Computed values

| Crystal | Space group | Case | Method | Result | observed |
|---|---|---|---|---|---|
| ZnAlAsSe | R3m, rhombohedral | - | DFT-r2SCAN | heat of formation -0.74 eV atom⁻¹ | - |
| 1T-VSe$_2$ | - | (10$\bar{1}$3) surface, outermost layer Se, subsurface Se, V and Se | r²SCAN+rVV10 | E$_{vac}$ − E$_F$ 5.68 eV | VSe2 (P-3m1): work function 5 eV (film, 1 layer, 300 K, synchrotron photoemission) |